Computed values

r²SCAN predicts that cubic ZrN has a volume of 12 Å³ per atom. Experimentally, it has a volume of 11.99 Å³/atom (diffraction).
GGA-PBE gives ZrMo2O8 (C2/c) a shortest distance from Zr to its first shell of neighbours of 2.135 Å and a longest distance from Zr to its first shell of neighbours of 2.352 Å.
r2SCAN+rVV10 predicts that KB5O7(OH)2·H2O (P21/c) has a density of 2.20 g/cm³, an energy above competing phases of -6 meV/atom and a cohesive energy of 5.69 eV/atom.
r²SCAN gives CsSrBr3 (Cmcm) a density of 3.86 g/cm³ and a cohesive energy of 3.58 eV/atom.
r2SCANh predicts that spinel CdAl2S4 (Fd-3m) has a calculated least direct gap of 3.60 eV, a density of 3.60 g/cm³ and an energy above competing phases of 23 meV/atom. In the lab, CdAl2S4 (Fd-3m) shows a density of 3.65 g/cm³ (spinel, phase made at high pressure). In the lab, CdAl2S4 (I-4) shows a band gap of 3.82 eV (single crystal, 295 K, transmittance and reflectance).
r²SCAN predicts that Na3SbS4 (R3c) has a formation energy of -0.9 eV per atom.
GGA-PBEsol gives O3-NaScO2 (R-3m) an electron effective mass of 1.11 electron masses.
r²SCAN predicts that Hf2Ge (I4/mcm) (+1.5% biaxial strain in the (001) plane) has a volume of 20 Å³ per atom.